Computed values

C19H15O2P (#2) was studied in HSE06 hybrid DFT, where its calculated energy gap equals 3.33 eV. Within r2SCAN meta-GGA, Rb3VSe4 (I-43m) is found to have a calculated energy gap of 1.48 eV. Within r²SCAN+SOC, the YScN2(10-10) surface (#166) (6.7 Å film) is found to have a calculated energy gap of 0.00 eV. Within DFT-LDA, WCu7 (#225) is found to have a calculated energy gap of 0.00 eV. Within TASK, AgCuZnSiTe2Se2 (P1) is found to have a calculated energy gap of 1.57 eV. When Cd0.5Zn0.5S0.5Se0.5 (wurtzite, P63mc) is measured, the band gap is 2.43 eV (film, 300 K, optical transmission). Within r2SCAN meta-GGA, CdZnSeS (#31) is found to have a calculated energy gap of 1.70 eV. ordered FrI0.75Cl0.25 (#65) was studied in HSE06 hybrid DFT, where its calculated energy gap equals 4.50 eV. As measured, unstrained WO3 (P21/c) has a band gap of 2.8 eV (approximate). Within DD-PBE0, cubic WO3 (+2.4% biaxial strain in the (111) plane) is found to have a calculated energy gap of 1.43 eV.